DFT results

Q: What does r2SCAN+rVV10 give for PbAcO2Br [I4mm]?
A: The valence-band hole effective mass within the ab plane is 1.6 mₑ and the mh* along c is 2.5 mₑ.

Q: What does GGA-PBEsol give for C11b Cr₂Al (+2% [100] uniaxial strain, lateral dimensions fixed)?
A: The density of electronic states g(E) within roughly 0.2 eV on either side of the Fermi level is 0.866 states/eV per atom, the average electron speed at the Fermi level is 2.676 10⁵ m/s, the energy difference ΔE with respect to the unstrained lattice is 5.345 meV/atom and the stress along the uniaxial loading direction (positive for tension) is 6.820 GPa.

Q: What does HSE give for Sn₂HfGeN₄ [Cm] (+3% [010] uniaxial strain, lateral dimensions fixed)?
A: The calculated band-gap energy is 1.9 eV.

Task: estimate the r²SCAN result for SrCaRh₂Ge₂ [P4mm].
Answer: Sr 4d PDOS at EF (states/eV/Sr atom) 0.73, Ca 3d PDOS at EF (states/eV/Ca atom) 0.56, Rh 4d PDOS at EF (states/eV/Rh atom) 0.43, Ge 4s PDOS at EF (states/eV/Ge atom) 0.077 and Ge 4p PDOS at EF (states/eV/Ge atom) 0.43

Task: estimate the r2SCAN+rVV10 result for Y₄Bi₂SbSe [P2/m].
Answer: occupied Sb 5s band centre relative to EF -9.91 eV, Sb 5p orbital occupancy per atom 3.9, occupied Sb 5p band centre relative to EF -3.02 eV, Se 4p orbital occupancy per atom 4.7 and occupied Se 4p band centre relative to EF -4.81 eV

Q: What does HSE give for Sr₃N₂ [C2/m]?
A: The calculated band-gap energy is 1.6 eV.

Task: estimate the r2SCAN with HSE06 band edges result for a Li dopant on a Hg site (LiHg) in Cu₂HgSnS₄ [I4̄2m] (growth conditions giving the lowest defect formation energy).
Answer: formation energy (EF = Eg/2) 0.29 eV

Q: What does r²SCAN give for Zr₄Co₂In₃Sn₂ [P2/m]?
A: The atomic volume is 20 Å³ per atom.

Task: estimate the r²SCAN result for Na₅InGe₂ [P2₁/m].
Answer: nearest-neighbour In–Ge distance 2.52 Å and nearest-neighbour Na–Ge distance 2.94 Å

Q: What does r2SCAN+U+rVV10 give for MnGaIBr₄ [P1̄]?
A: The Mn-site μ_spin magnitude (incl. SOC) is 4.56 μB.

Task: estimate the r²SCAN result for a neutral F vacancy in Fr2HgF6 [Fm-3m] (36-atom cell).
Answer: average outward movement of the atoms coordinating the defect site -0.156 Å and greatest distance moved by any host atom 0.297 Å

Task: estimate the LDA result for KTiF₂Cl₂ [P4/mmm].
Answer: total magnetic moment per atom 0.2 μB/atom

Q: What does r2SCAN+rVV10 give for PtSe₂ [R3̄m] (for T = 300 K)?
A: The grain-interior phonon thermal conductivity parallel to a at 100 nm grain size is 30 W/m·K, the grain-interior phonon thermal conductivity parallel to b at 100 nm grain size is 30 W/m·K and the intragrain lattice thermal conductivity along c for a grain size of 100 nm is 0.89 W/m·K.

Task: estimate the GGA-PBEsol result for FeB₂ [Pnma].
Answer: G-modulus 249 GPa and Young's modulus E 598 GPa

Q: What does r²SCAN give for Ca₂Pt₈Si [Amm2]?
A: The bandgap calculated with spin–orbit coupling (SOC) is 0.00 eV.

Q: What does r²SCAN give for Pa₂AsN₂ [P3̄m1]?
A: The interband imaginary permittivity ε″ at 0.5 eV is 10, the interband imaginary permittivity ε″ at 0.75 eV is 7.7, the interband imaginary permittivity ε″ at 1 eV is 10, the interband imaginary permittivity ε″ at 1.25 eV is 4.3, the interband imaginary permittivity ε″ at 1.5 eV is 3.3 and the interband imaginary permittivity ε″ at 2 eV is 10.

Q: What does r²SCAN give for TiPt₂Au [Pmmn]?
A: The L* value is 79, the CIELAB a* is 3, the yellowness (b*) is 0.00 and the metric chroma C*ab is 3.

Q: What does r2SCAN+rVV10 give for C₂₆H₂₀N₆O₁₂ [P1̄]?
A: The C 2p orbital occupancy per atom is 2.7, the C 2p-band center vs. VBM (occupied states) is -4.90 eV, the H 1s orbital occupancy per atom is 0.7, the H 1s-band center vs. VBM (occupied states) is -5.77 eV, the O 2p orbital occupancy per atom is 4.5 and the O 2p-band center vs. VBM (occupied states) is -3.20 eV.

Task: estimate the HSE06+SOC result for hole-type charge carriers in Y₂Ti₂O₅Se₂ [I4/mmm].
Answer: S at carrier concentration 1e+18 cm⁻³ and T = 600 K 547 μV/K, S at carrier concentration 1e+19 cm⁻³ and T = 600 K 349 μV/K, S at carrier concentration 1e+20 cm⁻³ and T = 600 K 163 μV/K and S at carrier concentration 1e+21 cm⁻³ and T = 600 K 98 μV/K

Q: What does r²SCAN give for Na₆AmO₆ [R3̄]?
A: The mean Bader atomic volume of sodium is 8.8 Å^3, the mean Bader atomic volume of americium is 13.9 Å^3 and the mean Bader atomic volume of oxygen is 18.0 Å^3.

Q: What does r²SCAN give for Rb4PtO4 [C2/m]?
A: The Rb 4p orbital occupancy per atom is 5.9, the Rb 4p-band center vs. VBM (occupied states) is -11.19 eV, the Pt 5d orbital occupancy per atom is 7.7, the Pt 5d-band center vs. VBM (occupied states) is -4.20 eV, the O 2p orbital occupancy per atom is 5.1 and the O 2p-band center vs. VBM (occupied states) is -2.56 eV.

Task: estimate the r²SCAN result for Sr₆SbAs₂Br₃ [C2/m].
Answer: average high-frequency dielectric constant 5.242 and direction-averaged n(0) 2.290

Task: estimate the r2SCAN+rVV10 result for Cs₂CrSe₃ [Cmcm].
Answer: Cr 3d PDOS at EF (states/eV/Cr atom) 0.92 and Se 4p PDOS at EF (states/eV/Se atom) 0.47

In experiments on WO3 (P21/c), the volume is 13.24 Å³/atom (diffraction).
Task: estimate the r²SCAN result for WO₃ [Pbcn].
Answer: atomic volume 13 Å³ per atom

Q: What does GGA-PBEsol give for the (100) VAu surface [P2₁/m] (8.2-Å-thick slab)?
A: The average nearest-neighbour interatomic distance is 2.514 Å, the slab thickness d between the centres of the outermost atoms is 6.632 Å and the minimum atomic pair distance r_min is 2.325 Å.

Task: estimate the r²SCAN result for Mg₆AuZn₅ [P2/m].
Answer: absorption cross section per unit volume of a small sphere in water from 400 to 700 nm 8.9 μm²/μm³ and absorption cross section per unit volume of a small sphere in water from 700 to 1350 nm 1.1 μm²/μm³

Q: What does r2SCAN+rVV10 give for LiTlNpBr₅ [C2/c]?
A: The Np-site μ_spin magnitude (incl. SOC) is 3.63 μB and the spin contribution to the total magnetic moment with SOC is 3.88 μB per formula unit.

Task: estimate the HSE result for interstitial Cl in amorphous SnO2 (mean over sites) (remark: this method missed its lab check; a learned potential made the glass).
Answer: Ec − E_vert(0→+1) 2.38 eV

Task: estimate the r²SCAN result for MgPdAu₆ [P6̄m2].
Answer: first-neighbor distance r(Au–Au) 2.86 Å, nearest-neighbour Mg–Au distance 2.89 Å and nearest-neighbour Pd–Au distance 2.89 Å

Task: estimate the r2SCAN shifted to the HSE06 gap result for AlAmTaO₅ [C2/c].
Answer: calculated excess of the optical onset over the energy gap 0.15 eV, direct-transition absorption onset at α = 10 × 10⁴ cm⁻¹ 1.63 eV, direct contribution to the absorption coefficient at 589 nm 31 per μm and theoretical maximum power conversion efficiency of a 0.5 μm thick solar cell from direct absorption 29.3 %

Task: estimate the r²SCAN result for Ca₂PtGa₇ [P4̄m2].
Answer: absorption cross section per unit volume of a small sphere in water from 400 to 700 nm 11 μm²/μm³ and absorption cross section per unit volume of a small sphere in water from 700 to 1350 nm 5.3 μm²/μm³

Q: What does r²SCAN give for Zr₃FeN [Cmcm]?
A: The bare plasma frequency ωpl is 2.11 eV, the vF,rms is 2.08 ×10⁵ m/s, the ρλ is 24.6 ×10⁻¹⁶ Ω m², the minimum unscreened plasma frequency is 1.45 eV, the maximum plasma energy ħω_p is 2.69 eV and the ρ × λ (best axis) is 16.3 ×10⁻¹⁶ Ω m².